Simulation summary

r2SCAN gives Zr3PtGa5 [P-62m] a near-Fermi-level density of states (DOS, window half-width ≈ 0.2 eV) of 0.535 states/eV per atom.
PBEsol predicts that trigonal Hf2Nb2CN [P3m1] has a near-Fermi-level density of states (DOS, window half-width ≈ 0.2 eV) of 0.663 states/eV per atom.
LDA gives ZrMoSe3Te [P3m1] a near-Fermi-level density of states (DOS, window half-width ≈ 0.2 eV) of 0.293 states/eV per atom.
vdW-DF-cx gives orthorhombic Si7C [Amm2] a near-Fermi-level density of states (DOS, window half-width ≈ 0.2 eV) of 0.097 states/eV per atom.
HSE06+D3(BJ) gives monoclinic ZrTiVSe6 [Cm] a near-Fermi-level density of states (DOS, window half-width ≈ 0.2 eV) of 0.181 states/eV per atom, a spin polarization P close to the Fermi level of 16.32 % and a largest local spin magnetic moment μ_spin of 1.693 μ_B.
PBEsol gives L10 titanium monoaluminide a near-Fermi-level density of states (DOS, window half-width ≈ 0.2 eV) of 0.903 states/eV per atom, an average Fermi velocity of 3.688 10⁵ m/s, a polycrystalline shear modulus in the Voigt-Reuss-Hill approximation of 73.08 GPa, a polycrystalline Young's modulus (Hill) of 182.4 GPa, an elastic stiffness coefficient c11 of 210.9 GPa and an elastic stiffness coefficient c12 of 61.25 GPa. Experiment gives TiAl (γ, P4/mmm) a shear modulus of 70.1 GPa and a Young's modulus of 170 GPa (approximate value).
HSE06 gives the (010) surface of monoclinic La6Co2N [C2/m] (7.7 Å film) a near-Fermi-level density of states (DOS, window half-width ≈ 0.2 eV) of 0.918 states/eV per atom.
v2-sregTM predicts that orthorhombic Si4CGe3 [Amm2] (at 3 GPa) has a near-Fermi-level density of states (DOS, window half-width ≈ 0.2 eV) of 0.066 states/eV per atom.
r2SCAN predicts that trigonal Ga2AlBSb4 [P3m1] (+2% biaxial strain in the (0001) plane, other dimensions held) has a near-Fermi-level density of states (DOS, window half-width ≈ 0.2 eV) of 0.038 states/eV per atom, a total energy per atom referenced to zero strain of 9.068 meV per atom and a mean biaxial stress (tension positive) of 2.650 GPa.
HSE06 predicts that orthorhombic V2Rh3 [Immm] has a near-Fermi-level density of states (DOS, window half-width ≈ 0.2 eV) of 0.680 states/eV per atom, a polycrystalline shear modulus in the Voigt-Reuss-Hill approximation of 99.36 GPa, a polycrystalline Young's modulus (Hill) of 264.8 GPa, a Poisson's ratio (Hill) of 0.333, a v_L (polycrystal) of 6.223 km/s and a v_t (polycrystal) of 3.117 km/s.
HSE06 gives tetragonal Mo5W [P4/mmm] (remark: doubtful) a near-Fermi-level density of states (DOS, window half-width ≈ 0.2 eV) of 0.442 states/eV per atom.
MS0 gives tetragonal GdNiSb2 [P4/nmm] a near-Fermi-level density of states (DOS, window half-width ≈ 0.2 eV) of 0.554 states/eV per atom, a spin polarization P close to the Fermi level of -13.12 % and a largest local spin magnetic moment μ_spin of 6.899 μ_B.
r2SCAN predicts that trigonal CoNiCuAl2 [P3m1] has a near-Fermi-level density of states (DOS, window half-width ≈ 0.2 eV) of 0.534 states/eV per atom.
LDA gives rock salt columbium carbide (+2.25% uniaxial strain along [111], other dimensions held) a near-Fermi-level density of states (DOS, window half-width ≈ 0.2 eV) of 0.374 states/eV per atom, an average Fermi velocity of 7.855 10⁵ m/s, a total energy per atom referenced to zero strain of 9.351 meV per atom and a uniaxial tensile stress (negative in compression) of 12.15 GPa.
WC gives SrGe2Bi [P4/mmm] a near-Fermi-level density of states (DOS, window half-width ≈ 0.2 eV) of 0.591 states/eV per atom.
r2SCAN gives cubic YScAgCu [F-43m] a near-Fermi-level density of states (DOS, window half-width ≈ 0.2 eV) of 0.645 states/eV per atom.
LDA predicts that hexagonal ordered Mo2CSi0.5Ge0.5 [P-6m2] has a near-Fermi-level density of states (DOS, window half-width ≈ 0.2 eV) of 0.549 states/eV per atom.
PBEsol predicts that cubic Cd3SbCl3 [Pm-3m] (on the lattice of Cd3SbBr3) has a near-Fermi-level density of states (DOS, window half-width ≈ 0.2 eV) of 0.123 states/eV per atom, a polycrystalline shear modulus in the Voigt-Reuss-Hill approximation of 16.51 GPa, a polycrystalline Young's modulus (Hill) of 42.57 GPa, an elastic stiffness coefficient c11 of 62.68 GPa, an elastic stiffness coefficient c12 of 19.14 GPa and an elastic stiffness coefficient c44 of 13.70 GPa.
r2SCAN+SOC predicts that V5RhZn2 [P-4m2] has a near-Fermi-level density of states (DOS, window half-width ≈ 0.2 eV) of 1.120 states/eV per atom.
PBEsol gives fct iron platinum (+2% uniaxial strain along [100]) a near-Fermi-level density of states (DOS, window half-width ≈ 0.2 eV) of 0.666 states/eV per atom, an average Fermi velocity of 4.980 10⁵ m/s, a spin polarization P close to the Fermi level of -38.11 %, a largest local spin magnetic moment μ_spin of 2.922 μ_B, a total energy per atom referenced to zero strain of 5.772 meV per atom and a uniaxial tensile stress (negative in compression) of 6.043 GPa. In experiments on FePt (P4/mmm), the ordered moment is 2.8 μB (for Fe, by neutron diffraction, on a bulk sample).
BLYP predicts that cubic TlPtF3 [Pm-3m] has a near-Fermi-level density of states (DOS, window half-width ≈ 0.2 eV) of 0.297 states/eV per atom, a polycrystalline shear modulus in the Voigt-Reuss-Hill approximation of 11.38 GPa, a polycrystalline Young's modulus (Hill) of 32.29 GPa, an elastic stiffness coefficient c11 of 94.42 GPa, an elastic stiffness coefficient c12 of 51.69 GPa and an elastic stiffness coefficient c44 of 7.26 GPa.
SOGGA predicts that cubic WMnFeAl [F-43m] has a near-Fermi-level density of states (DOS, window half-width ≈ 0.2 eV) of 0.248 states/eV per atom and an average Fermi velocity of 2.197 10⁵ m/s.
PBEsol predicts that the (11-20) surface of rhombohedral SrMgPd4Sn2 [R-3m] (4.5 Å film) (remark: doubtful) has a near-Fermi-level density of states (DOS, window half-width ≈ 0.2 eV) of 0.525 states/eV per atom.
PBEsol predicts that monoclinic Sn7C [Cm] has a near-Fermi-level density of states (DOS, window half-width ≈ 0.2 eV) of 0.259 states/eV per atom.